| compound | space group | functional | remark | compression modulus [GPa] | experiment |
|---|---|---|---|---|---|
| AlIn₃Pd₄ | P4/mmm | r2SCAN | - | 140 | - |
| MoCuO₄-III | P1̄ | r2SCAN | - | 105 | bulk modulus 62 GPa (α, third-order Birch-Murnaghan fit, B' = 5.1, high-pressure powder XRD) |
| TlKC₂O₆ | R3̄ | MACE-MPA-0+D3(BJ) (machine-learned potential) | - | 47 | - |
| BaYCuS3 | Cmcm | r2SCAN | - | 58 | - |
| TiMo₂SiC₄ | P3m1 | r2SCAN | - | 211 | - |
| TaPd6Cu | P4/mmm | r2SCAN | - | 193 | - |
| V₂SnTe₄ | C2/m | PET-OMat-S (machine-learned potential) | - | 33 | - |
| Ca2SnSe3 | P-3m1 | r2SCAN+rVV10 | - | 54 | - |
| CoF₄ | P2₁/c | r2SCAN+U | - | 20 | - |
| Ag₄Mg₇Ca₃ | C2/m | r2SCAN | - | 42 | - |
| Fe₂MnCa₃O₈ | P2₁ | r2SCAN+U | - | 154 | - |
| CuRhS2 | R-3m | r2SCAN | - | 110 | - |
| Na2CdZn3AlGaS8 | P1 | r2SCAN | - | 59 | - |
| Ag₄Cu₄Ni | I4/mmm | PBEsol | - | 147 | - |
| RuZr₆Sb₂ | P6̄2m | r2SCAN | - | 122 | - |
| ZnCa₂AsN | P2₁/m | r2SCAN+rVV10 | - | 67 | - |
| CrI₃ | C2/m | r2SCAN+U+rVV10 | - | 17 | - |
| VB₃ | Amm2 | r2SCAN | - | 286 | - |
| Pd₄WV | P4/mmm | r2SCAN | - | 198 | - |
| MoWCa₂O₆ | C2/m | r2SCAN+U | - | 175 | - |
| Ni2B | Fm-3m | r2SCAN | - | 249 | Ni2B (I4/mcm): bulk modulus 236.8 GPa (powder, high-pressure X-ray diffraction) |
| In₂MgGeN₄ | I4̄2m | r2SCAN | - | 149 | - |
| Al₄InCo₅ | P4/mmm | PBEsol | - | 183 | - |
| MnSrN₂ | P2₁/c | r2SCAN | - | 92 | - |
| Bi₂FeZr₃Sc₃ | P6̄2m | PBEsol | - | 87 | - |
| ZnAgLiBr₄ | I4̄ | optB88-vdW | - | 19 | - |
| Nb₂TaO₈ | P1̄ | r2SCAN | - | 174 | - |
| Al₂CuAgTe₄ | I4̄ | r2SCAN | - | 52 | - |
| K2MnF5 | P4/mmm | HSE06 | not the ground state | 23 | - |
| VGaSe₄ | P1̄ | PET-OMat-S (machine-learned potential) | - | 49 | - |
| Cu₃Ge | P6₃/mmc | r2SCAN | - | 145 | - |
| AgAl5Se8 | P-42m | r2SCAN+rVV10 | - | 42 | - |